First-principles data

crystal	symmetry	method	bulk modulus B [GPa]	measured
Ga5Gd3O12	No. 230	r²SCAN	173	bulk modulus = 169 GPa (X-ray diffraction in a diamond-anvil cell to 10.2 GPa)
alpha-Al2O3	R-3c	r²SCAN+rVV10	260	bulk modulus = 257 GPa (corundum, 298 K, isothermal, K' fixed at 4)
Al2S6SnSr	No. 15	r²SCAN+rVV10	56	-
CuMg3Sc4	No. 229	r²SCAN	59	-
Cl2NiSe2W	No. 156	r²SCAN+rVV10	41	-
Ag8Hg7MoSb8Se16	No. 1	r²SCAN+rVV10	23	-
B2GaP3	No. 156	PET-MAD-S 1.6 (machine-learned potential)	126	-
Mg4ScZn7	No. 156	r²SCAN	70	-
AgY5	No. 123	SevenNet-0 (machine-learned potential)	49	-
IrPdTe3	No. 36	r²SCAN	105	-
CsF6KSi	No. 216	SevenNet-l3i5 (machine-learned potential)	15	-
N6Ti4VZr	No. 156	GGA-PBEsol	298	-